Simulation summary

- Si4H11Cl3 (space group P1): r2SCAN+D4 calculated E_g (direct) 2.99 eV
- monoclinic Ta2W2Al11 (space group #12): r²SCAN atomic volume 15.3 Å³/atom
- Li2CuAuO4 (space group P42/mnm): r²SCAN theoretical density 6.59 g/cm^3, energy relative to competing phases 26 meV per atom, cohesive energy (E_coh) 3.86 eV/atom
- B2 YZn (space group Pm-3m), +3% uniaxial strain along [001], other dimensions held: MACE-MPA-0 (machine-learned potential) lowest q = 0 optical phonon frequency ν_opt (minus sign if imaginary) 123.5 1/cm
- rhombohedral Ba4Nb2WO12 (space group #160): HSE06 calculated E_g (direct) 4.18 eV
- Cu3In2AlO6 (space group C2/m), (100) surface, 10.1 Å film: PBEsol E_surf 1.24 J/m2
- Cs2I5Br (space group R3m): G₀W₀@r2SCAN (with r2SCAN's spin-orbit coupling added) calculated direct bandgap E_g,dir (G0W0 with SOC) 3.58 eV, calculated E_g,dir − E_g (G0W0+SOC) 0.30 eV
- Li2CdSiS4 (space group Pmn21): HSE06 ΔH_f -1.10 eV/atom
- Ba3CaNd8Pd4O20 (space group I4/m), no spin: r²SCAN atomic volume 14.9 Å³/atom
- cubic MgTiPt2 (space group #225), wavelength: 633, thickness: 10: PBEsol, from the optical spectrum intraband plasma frequency 5.35 eV
- Cu3Ti-type Cu3Sn: r²SCAN theoretical density 9.16 g/cm^3, energy relative to competing phases 32 meV per atom, cohesive energy (E_coh) 3.70 eV/atom, D(E_F) 0.26 per eV per atom [experiment: density 8.9 g/cm³ (orthorhombic Cu3Ti type)]
- trigonal ordered AuI0.5Cl1.5 (space group #151): HSE06 calculated E_g (direct) 2.02 eV
- Li2PdO3 (space group C2/m): r²SCAN theoretical density 5.18 g/cm^3, energy relative to competing phases -83 meV per atom, cohesive energy (E_coh) 4.06 eV/atom
- monoclinic SrHgS2 (space group #12), temperature: 300: Boltzmann equation in PET-OMAD (on a structure that the potential relaxed and DFT didn't) direction-averaged lattice thermal conductivity at 300 K from the phonon BTE with a machine-learning interatomic potential 2.10 W/m-K, phonon thermal conductivity in the direction of highest conductivity at 300 K from Boltzmann transport calculations with an ML potential 3.70 W/m-K, smallest principal value of the MLIP-based BTE lattice thermal conductivity tensor at 300 K 0.80 W/m-K, κ_L,max/κ_L,min at 300 K (MLIP, BTE) 4.76, MLIP-BTE average κ_lat at 300 K with no isotope scattering 2.10 W/m-K, mean frequency-normalised phonon linewidth at 300 K from MLIP-based Boltzmann transport 3.7 %
- antifluorite Na2S (space group Fm-3m): r2SCANh ΔH_f -1.29 eV/atom [experiment: formation enthalpy -364.8 kJ/mol, or -1.26 eV/atom (298 K)]
- rhombohedral Pt3Se2I2 (space group #160): PBE calculated E_g 1.44 eV
- fcc VH2: PBEsol theoretical density 4.871 g/cm^3, nearest-neighbor distance averaged over all atoms 1.803 Å, unit-cell edge length a 4.164 Å, average of the 8 shortest interatomic distances from the V site 1.803 Å [experiment: density 4.51 g/cm³, a = 4.271 Å (diffraction)]
- tetragonal BaMg4 (space group #139): PBEsol lowest q = 0 optical phonon frequency ν_opt (minus sign if imaginary) 82.95 1/cm, phonon-induced electrical resistivity parallel to the basal plane at 300 K 23.12 micro-ohm cm, c-axis ρ_e-ph at 300 K 30.98 micro-ohm cm, electron-phonon coupling constant λ 0.531, electronic MFP λ_e (T = 300 K) 5.619 nm
- Mo2ZnN (space group P-6m2): r²SCAN ΔH_f -0.19 eV/atom
- tetragonal BaZn4Ge4 (space group #87): r²SCAN magnetization M 0.00 μ_B/atom
- tetragonal AuAlSiSe4 (space group #82): HSE06 calculated E_g 2.44 eV
- hexagonal CsLaO2 (space group #194): HSE06 magnetization M 0.00 μ_B/atom
- tetragonal Be2SeI2 (space group #119): vdW-DF-cx theoretical density 4.65 g/cm^3
- orthorhombic Ca2MnCo3Si4 (space group #21): r²SCAN magnetization M 0.00 μ_B/atom